Computed values

According to GGA-PBEsol, zinc-blende BP in F-43m (at 20 GPa) has a mean linear thermal expansion coefficient at 300 K of 1.537 10⁻⁶/K, a mean Grüneisen parameter at 300 K of 0.519, a heat capacity at constant pressure at 300 K of 26.94 J/(mol K) and an entropy at 298.15 K of 18.304 J/(mol K). Experimentally, BP (F-43m) at ambient pressure has a linear thermal expansion coefficient of 3.6 10⁻⁶/K (300 K) and a heat capacity of 29.6 J/(mol K) (300 K). Experimentally, BP (zincblende, F-43m) at ambient pressure has a standard entropy of 26.8 J/(mol K) (298.15 K). At the GGA-PBEsol level, Li in Fm-3m shows a mean linear thermal expansion coefficient at 300 K of 38.45 10⁻⁶/K, a mean Grüneisen parameter at 300 K of 0.832, a heat capacity at constant pressure at 300 K of 23.58 J/(mol K) and an entropy at 298.15 K of 26.72 J/(mol K). In experiments on Li (Im-3m), the linear thermal expansion coefficient is 46.6 10⁻⁶/K (295 K), the Grüneisen parameter is 0.81 and the standard entropy is 28 J/(mol K) (298.2 K, heat capacity integration). In experiments on Li (bcc (A2), Im-3m), the heat capacity is 23.64 J/(mol K) (298 K). At the GGA-PBEsol level, IrRh3 in Pm-3m shows a mean linear thermal expansion coefficient at 300 K of 7.194 10⁻⁶/K, a mean Grüneisen parameter at 300 K of 2.341, a heat capacity at constant pressure at 300 K of 98.84 J/(mol K) and an entropy at 298.15 K of 126.92 J/(mol K). At the PET-OMAD-S (machine-learned potential) level, KNa3Cl4 in Pm-3m shows a mean linear thermal expansion coefficient at 300 K of 44.24 10⁻⁶/K, a mean Grüneisen parameter at 300 K of 1.870, a heat capacity at constant pressure at 300 K of 207.12 J/(mol K) and an entropy at 298.15 K of 317.36 J/(mol K).